Simulation summary

At the HSE06 hybrid DFT level, a neutral Te vacancy (site 5 of 6) in Zn7SeTe6 (R3m) (42-atom cell, from the pure elements) (remark: doubtful: it includes the strain energy of another functional's geometry) shows a formation enthalpy of 3.24 eV.

According to r²SCAN+U, monoclinic BaMn2FeSi2O9 (No. 5) has an energy above the ground-state hull of 12 meV/atom and a density of 4.42 g/cm^3.

At the Eliashberg theory (on r²SCAN's linear response, with PBEsol's spin-orbit correction) level, hexagonal Hf2TaB6 (No. 191) (spin-orbit: if heavy) shows an isotropic Migdal–Eliashberg critical temperature of 0.2 K, a Tc (anisotropic Eliashberg, r2SCAN, any SOC correction included) of 0.2 K, an electron-phonon coupling parameter λel-ph of 0.35, a logarithmic average phonon frequency ω_log in r2SCAN, including any spin-orbit correction of 36.0 meV, a r2SCAN electronic specific heat coefficient γ, including any spin-orbit correction of 5.27 mJ/(mol K²) and a λL (clean limit) of 34 nm.

At the r2SCAN meta-GGA level, tetragonal HfTiMn2 (No. 123) shows a mean Bader charge on hafnium atoms of 0.90 e, a mean Bader charge on titanium atoms of 1.00 e and a mean Bader charge on manganese atoms of -0.95 e.

According to r2SCAN meta-GGA, tetragonal Mg2Ag2Sn (No. 127) has an elastic shear modulus of 15.6 GPa, an E of 43.2 GPa, a negative ratio of transverse to axial strain of 0.39, a density of 6.37 g/cm^3, a bulk modulus (K) of 63.7 GPa and a Ranganathan–Ostoja-Starzewski anisotropy index of 3.0.

According to r²SCAN+rVV10, orthorhombic K2TiP2 (No. 72) has an EFG tensor eigenvalue Vzz for K of -1.42 ×10²¹ V/m², a K quadrupolar asymmetry parameter ηQ of 0.74, a magnitude of e²qQ/h at the K site of 2.08 MHz, a highest zero-field quadrupole resonance frequency of the K nuclei of 1.13 MHz, an EFG tensor eigenvalue Vzz for Ti of -5.14 ×10²¹ V/m² and a Ti quadrupolar asymmetry parameter ηQ of 0.12.

According to r2SCAN meta-GGA, cubic NaLiSr2H6 (No. 225) has a formation energy from the elements of -0.48 eV per atom.

According to HSE06 hybrid DFT, monoclinic C6H8Br2Cl4N4Pd (No. 15) has a calculated energy gap of 3.29 eV.

At the r2SCAN meta-GGA level, tetragonal Ti2Ni2Ir2ZnAl (No. 115) shows an average QTAIM atomic volume of Ti of 9.0 Å3, an average QTAIM atomic volume of Ni of 13.3 Å3, an average QTAIM atomic volume of Ir of 22.7 Å3, an average QTAIM atomic volume of Zn of 11.4 Å3 and an average QTAIM atomic volume of Al of 5.7 Å3.

According to r2SCAN meta-GGA, orthorhombic Co2Ta11Se8 (No. 58) has a single-crystal elastic constant C11 of 135 GPa, a single-crystal elastic constant C12 of 64.5 GPa, a single-crystal elastic constant C13 of 54.8 GPa, a single-crystal elastic constant C22 of 120 GPa, a single-crystal elastic constant C23 of 50.3 GPa and a single-crystal elastic constant C33 of 183 GPa.

At the r2SCAN meta-GGA level, orthorhombic Pd2Pt4Ge3 (No. 38) (-1% uniaxial strain parallel to [010]) shows a lattice parameter a of 3.624 Å, a lattice parameter b of 11.53 Å, a c-axis lattice parameter of 6.609 Å, a density of 14.57 g/cm^3, a mean nearest-neighbour (NN) spacing of 2.504 Å and a shortest center-to-vertex distance in the Ge coordination polyhedron of 2.443 Å.

According to r2SCAN meta-GGA, Cs3MgH5 (I4/mcm) has a mh* (ab plane) of 0.95 m_e and a c-axis hole effective mass of 0.88 m_e.

At the r²SCAN+rVV10 level, monoclinic Rb6Sn5I6F10 (No. 12) shows a calculated direct band gap of 1.81 eV and a calculated energy gap including spin-orbit interaction of 1.70 eV.

At the r²SCAN with HSE06 band edges level, a native sulfur interstitial in triclinic Ag10Si3S11 (No. 2) (under the most favorable growth conditions for the defect) shows a defect formation energy at mid-gap of 0.64 eV.

According to r2SCAN meta-GGA, LaAsS (Pnma) has a % change in a per 1% change in cell volume of 0.37, a percent change in lattice parameter b per 1% change in volume of 0.28 and a Δc/c0 in percent at a ΔV/V0 of 1% of 0.34.

According to r²SCAN+D3(BJ)+SOC, triclinic Cu2Hg2In2TeS5 (No. 1) has a mean atomic volume of 23.7 Å³/atom.

According to r2SCAN meta-GGA, tetragonal AgZnIn10S16 (No. 115) has a formation energy from the elements of -0.75 eV per atom.

According to r2SCAN meta-GGA, cubic yttrium oxide fluoride (No. 216) has an energy above the ground-state hull of 47 meV/atom, an energy of cohesion of 6.78 eV per atom and a density of 5.28 g/cm^3. In the lab, YOF (phase not stated) shows a density of 5.18 g/cm³.

According to r²SCAN+U, tetragonal CuZnNiF6 (No. 102) has a calculated energy gap of 2.44 eV.

According to r²SCAN+rVV10 with HSE06 band edges, interstitial hydrogen in monoclinic HgZn2Se3 (No. 9) has a (0/+) level relative to the valence band maximum of 1.43 eV and a (0/+) level's depth below the conduction band minimum of 0.01 eV.

At the r²SCAN+U level, tetragonal TiGe2O6 (No. 136) shows a density of 5.50 g/cm^3 and an E_compound − E_competing phases of 29 meV/atom.

At the an optimally tuned hybrid (PBE-based, with a spin-orbit correction) level, monoclinic YSb3S6 (No. 11) shows a calculated Eg^dir − Eg (optimally tuned hybrid) of 0.02 eV.

At the r2SCAN meta-GGA level, orthorhombic FeNi (No. 59) shows an on-site magnetic moment m_Fe of 2.96 μ_B and an on-site magnetic moment m_Ni of 0.77 μ_B. In experiments on Fe0.5Ni0.5 (alloy, Fm-3m), the ordered moment is 0.67 μB (for Ni, neutron diffraction and magnetometry). In experiments on FeNi (alloy, Fm-3m), the ordered moment is 2.6 μB (for Fe, neutron diffuse scattering).

At the r2SCAN meta-GGA level, monoclinic Ca2Zn3Ga2 (No. 12) shows a hyperbolic window width of 0.00 eV and an average interband contribution to Im(ε) in the 800–2500 nm range of 36.

According to r2SCAN meta-GGA, Cu6SnWSe8 (F-43m) has an elastic shear modulus of 22.2 GPa, an E of 58.3 GPa, a negative ratio of transverse to axial strain of 0.32, a density of 6.07 g/cm^3, a bulk modulus (K) of 53.0 GPa and a Ranganathan–Ostoja-Starzewski anisotropy index of 0.50.

According to r2SCAN meta-GGA, MgCrPd14 (P4/mmm) has a magnetisation μ0M of 0.11 T and a spin polarization P at the Fermi energy of 32 %.

At the r²SCAN + spin-orbit coupling level, tetragonal AgAlSiTe4 (No. 82) shows an intrinsic σ/τ along the a axis at 600 K of 3.3e-05 ×10¹⁸ per Ω m s, an intrinsic σ/τ along the a axis at 900 K of 0.0030 ×10¹⁸ per Ω m s, an intrinsic electrical conductivity in the c direction divided by the relaxation time at 600 K of 4.3e-05 ×10¹⁸ per Ω m s and an intrinsic electrical conductivity in the c direction divided by the relaxation time at 900 K of 0.0042 ×10¹⁸ per Ω m s.

At the r²SCAN+rVV10 level, monoclinic InSb2Se (No. 11) shows an average interband contribution to Im(ε) in the 800–2500 nm range of 21.

According to r²SCAN+U, a neutral missing cobalt atom in orthorhombic cobaltous chromate (No. 63) (Co-rich limit) has a formation enthalpy of 4.66 eV.

At the r²SCAN+rVV10 level, orthorhombic palladium phosphide sulfide (No. 60) shows a density of 5.18 g/cm^3, an E_compound − E_competing phases of -60 meV/atom and an energy of cohesion of 4.20 eV per atom. Experimentally, PdPS (Pbcn) has a density of 5.23 g/cm³ (single crystal, from lattice constants, X-ray diffraction).

At the r2SCAN meta-GGA level, tetragonal NbPt9Ga2 (No. 123) shows an average QTAIM atomic volume of Nb of 11.2 Å3, an average QTAIM atomic volume of Pt of 16.7 Å3 and an average QTAIM atomic volume of Ga of 10.6 Å3.

At the r2SCAN meta-GGA level, orthorhombic Ho2SiO4Se (No. 57) shows a static relative permittivity of 18.7.